Calculated properties

formula & space group & case & theory & remark & result & measured \\
\hline
La$_3$NiRh & C2/m & - & r²SCAN & - & La 5d projected DOS at the Fermi level (states/eV per La atom) 0.94; La 4f projected DOS at the Fermi level (states/eV per La atom) 0.094; Ni 3d projected DOS at the Fermi level (states/eV per Ni atom) 0.29; Rh 4d projected DOS at the Fermi level (states/eV per Rh atom) 0.13 & - \\
Ba2SrAg & R3m & (11-20) surface, 6.8 Å film & LDA & - & electronic density of states near the Fermi level (within about 0.2 eV) 0.825 states/eV per atom & - \\
Pa2NiSi3 & Pmm2 & - & r²SCAN & - & colour parameter L* 76; color coordinate a* 1; b* value 2; CIE 1976 a,b chroma 2 & - \\
Ba$_4$ZnGaN$_4$ (0 1 $\bar{1}$) & P$\bar{1}$ & - & r²SCAN+rVV10 & - & surface energy γ 0.6 J m⁻² & - \\
SrCuO$_2$ & Cmcm & - & r²SCAN & - & ∂P$_a$/∂T at constant strain at 300 K 2.9 MPa/K; compressive thermal stress along b per unit temperature rise in a fixed cell at 300 K 3.2 MPa/K; thermal pressure coefficient along the c axis at 300 K 3.5 MPa/K & - \\
Ti$_2$Nb$_2$C$_3$Cl$_2$ & P$\bar{3}$m1 & - & PBEsol with the coupling to phonons & - & Sommerfeld coefficient 10.24 mJ/(mol K²) & - \\
chalcopyrite ZnGeSb2 & I-42d & - & HSE06 & - & calculated band gap 0.6 eV & - \\
P4$_2$/m La$_2$Pd$_2$O$_5$(110) grown on P4$_2$/mnm TiO$_2$(101) & - & - & r²SCAN+rVV10 & - & W$_{sep}$ 1.87 J m⁻²; minimum interfacial distance 1.87 Å; interface dipole -1.66 eV & - \\
Sr$_2$CaMoO$_6$ & P2$_1$/c & conduction electrons & r²SCAN + spin-orbit coupling & - & thermoelectric power (TEP) at 300 K with doping of 1e+18 per cubic centimetre -600 uV/K; thermoelectric power (TEP) at 300 K with doping of 1e+19 per cubic centimetre -405 uV/K; thermoelectric power (TEP) at 300 K with doping of 1e+20 per cubic centimetre -225 uV/K; thermoelectric power (TEP) at 300 K with doping of 1e+21 per cubic centimetre -85 uV/K & - \\
Na$_4$ScRh$_3$O$_8$ & R$\bar{3}$m & - & r²SCAN shifted to the HSE06 gap & - & long-wavelength refractive index 2.17; ε$_{inf}$ 4.72; index of refraction at 589 nm 2.26; optical anisotropy Δn in the long-wavelength limit 0.247; birefringence Δn at 589 nm 0.288; V$_d$ 18 & - \\
AgSe$_2$ & Pnnm & - & r²SCAN & - & avg. on-site spring constant k of Ag 58 N/m; avg. on-site spring constant k of Se 106 N/m & - \\
C$_6$H$_7$IO$_3$ & P1 & - & LDA & - & conduction-band effective mass 2.08 m_0 & - \\
Ba3V4(PO4)6 & P21 & - & r²SCAN+U & - & number of electrons in occupied 2p states per O atom 5.1; occupied O 2p band center relative to the valence band maximum -4.47 eV & - \\
Cs$_3$TlMn$_2$Br$_8$ & P$\bar{3}$m1 & - & r²SCAN+U+rVV10 & - & VB1–VB2 splitting in the spin channel of the VBM 0.25 eV & - \\
Si3CGe2 & I-4m2 & - & HSEsol & - & electronic density of states near the Fermi level (within about 0.2 eV) 0.023 states/eV per atom & - \\
Zn$_2$PN$_3$ & Cmc2$_1$ & hole carriers & r²SCAN + spin-orbit coupling & - & maximum power factor divided by relaxation time at 300 K 23 ×10¹⁰ W/(m K² s); maximum power factor divided by relaxation time at 600 K 60 ×10¹⁰ W/(m K² s); maximum power factor divided by relaxation time at 900 K 86 ×10¹⁰ W/(m K² s) & - \\
chalcopyrite CdGeAs2 & I-42d & - & r²SCAN-L & - & a-axis lattice constant 6.023 Å; c lattice constant 11.349 Å & a = 5.942 Å (chalcopyrite, X-ray diffraction) \\
BaAl$_2$Si$_2$O$_8$ & P$\bar{3}$ & - & r²SCAN & - & elastic constant C$_{15}$ -6.7 GPa & - \\
CaLa$_3$Bi$_2$ & P$\bar{4}$m2 & - & r²SCAN+rVV10 & - & density of states at the Fermi level 0.52 per eV per atom & - \\
RbAg$_3$Se$_2$ & C2/m & - & HSE06 & - & calculated band gap 0.8 eV & - \\
diamond-cubic Ge & - & - & revPBE & - & elastic stiffness c33 99.6 GPa; elastic stiffness c44 54.0 GPa; elastic stiffness c66 54.0 GPa & C44 66.8 GPa (single crystal, 293 K, high purity) \\
Ga$_5$As$_3$Se$_3$ & Pmm2 & V$_{\mathrm{As}}$, site 2g at 0 0.17 0.76 & r²SCAN+rVV10 with HSE06 band edges & further charges may be stable & unpaired electron count at charge +1 0.00; unpaired electron count at charge -1 0.00; unpaired electron count at charge -2 1; unpaired electron count at charge -3 0.00 & - \\
Rb3Np2PuSe6 & C2/m & - & r²SCAN+rVV10 & - & average Bader volume per Rb atom 28.7 Å³; average Bader volume per Np atom 22.5 Å³; average Bader volume per Pu atom 22.2 Å³; average Bader volume per Se atom 38.4 Å³ & - \\
BaPtGa$_3$ & - & film, in (100) orientation,, about 11 Å thick & r²SCAN & - & work function Φ 3.5 eV & - \\
Fe$_6$Ge$_5$ (2 0 $\bar{1}$) & C2/m & - & r²SCAN & - & work function Φ 4.3 eV & - \\
TiVO$_3$ & R$\bar{3}$ & - & r²SCAN+U & - & phonon free energy at 50 K 70 meV atom⁻¹; phonon free energy at 100 K 70 meV atom⁻¹; phonon free energy at 200 K 63 meV atom⁻¹; phonon free energy at 298 K 50 meV atom⁻¹; phonon free energy at 600 K -25 meV atom⁻¹; phonon free energy at 1000 K -180 meV atom⁻¹ & - \\
MnFeAl$_2$ & Fm$\bar{3}$m & - & PET-OMat-S (machine-learned potential) & - & lowest Γ-point phonon frequency excluding acoustic modes (imaginary reported as negative) 200.3 cm-1 & - \\
CsO$_3$ & P2$_1$/c & - & r²SCAN & - & magnetic moment per atom 0.0 μB/atom & - \\
KAg$_2$PuCl$_6$ & R$\bar{3}$ & - & r²SCAN+rVV10 & - & E$_{hull}$ 71 meV atom⁻¹; cohesive energy E$_c$ 3.57 eV/atom; mass per unit volume 4.19 g/cm³; SOC-corrected formation energy -1.671 eV/atom & - \\
Sb–Te–Se glass (33 at.% Sb, 34 at.% Te and 33 at.% Se) & - & - & r²SCAN+rVV10 & a learned potential made the glass & mass density ρ$_m$ 5.569 g/cm³; modulus of elasticity in tension 21.9 GPa; mean number of nearest neighbours 2.54; mean bond distance 2.758 Å; per-atom formation energy -0.0809 eV/atom & - \\
Nb$_2$MoSi$_2$ & P4/mbm & W$_{\mathrm{Mo}}$, 1 in 6 & PET-OMat-S (machine-learned potential) & - & substitutional energy 0.3 eV & - \\
MgO & Fm-3m & +4.5% shear strain between [001] and [110] & LDA & - & lowest Γ-point phonon frequency excluding acoustic modes (imaginary reported as negative) 410.9 cm-1; average electronic part of the relative permittivity 3.102; isotropically averaged refractive index n(λ → ∞) 1.761 & unstrained MgO (Fm-3m): refractive index 1.73 (at 589 nm); unstrained MgO (rocksalt, Fm-3m): electronic permittivity 2.95 (single crystal, 295 K, infrared reflectance) \\